Calculated properties

crystal & symmetry & system & functional & remark & result & experiment \\
\hline
Mg1 O4 Zn3 & Cm & thulium-for-zinc substitution (TmZn), site 2a at 0.25 0 0.91, in the growth that favours it most & r²SCAN with HSE06 band edges & - & formation energy with Fermi level at valence band top (charge +1) -1.65 eV; formation energy with Fermi level at valence band top (charge 0) 1.38 eV & - \\
Co1 Ge1 Ta1 & P4/nmm & +1.5% uniaxial strain along [001], other dimensions held & SevenNet-l3i5 (machine-learned potential) & - & lowest optical phonon at the zone centre (negative if imaginary) 71.87 cm⁻¹ & - \\
C1 Si3 & P$\bar{4}$m2 & - & r²SCAN+SOC & The undoped crystal's own electrons and holes change the coefficient by 10 μV/K or more up to 10²⁰ per cm³ at 300 K, up to 10²¹ at 600 K and up to 10²¹ at 900 K, and the second set's often at heavier doping and lower temperature too. Those values hang on the overlap, and on giving electrons and holes the same relaxation time. r2SCAN can close a real gap. HSE06 gives these bands no gap & undoped carriers of each sign (300 K) 1.6e+20 per cm³; undoped carriers of each sign (600 K) 2.2e+20 per cm³; undoped carriers of each sign (900 K) 3.2e+20 per cm³ & - \\
ErNiSi3 & Cmmm & - & DFT-r2SCAN & - & volume 16 Å³/atom & volume = 16.12 Å³/atom (295 K, diffraction) \\